Q: What does r2SCANh give for ordered In$_{2}$Se$_{2.5}$S$_{0.5}$ in Cm (-2.4% uniaxial strain along [010])?
A: The calculated E$_{g}$ (direct) is 1.581 eV.

Q: What does SCAN0 give for IrTaO4 in I41md?
A: The calculated E$_{g}$ (direct) is 3.565 eV.

Task: estimate the DFT-HSE06 result for AsSe$_{4}$Tl$_{3}$Zn in P1 (-1% biaxial strain in the (001) plane).
Answer: calculated E$_{g}$ (direct) 0.742 eV, elastic strain energy 1.062 meV/atom and average in-plane normal stress (+ tensile, − compressive) -0.550 GPa

Task: estimate the DFT-HSE06 result for CdHg2TeSSe in P21.
Answer: calculated E$_{g}$ (direct) 0.701 eV

Q: What does DFT-HSE06 give for In$_{2}$STe$_{2}$ in I4$_{1}$md?
A: The calculated E$_{g}$ (direct) is 1.856 eV.

Q: What does RS-DDH give for AgCrLiO$_{4}$ in I$\bar{4}$?
A: The calculated E$_{g}$ (direct) is 4.060 eV and the median of the optical transition energies is 7.601 eV.

Q: What does PBE0 give for Pb$_{3}$SeTe$_{2}$ in P$\bar{3}$m1?
A: The calculated E$_{g}$ (direct) is 1.604 eV.

Task: estimate the AM05 result for Ba2ZrSnO6 in Fm-3m (at 4.5 GPa).
Answer: calculated E$_{g}$ (direct) 4.463 eV
Experiment gives BaZr0.5Sn0.5O3 (alloy, Pm-3m) at ambient pressure a band gap of 4.2 eV (UV-vis diffuse reflectance at room temperature).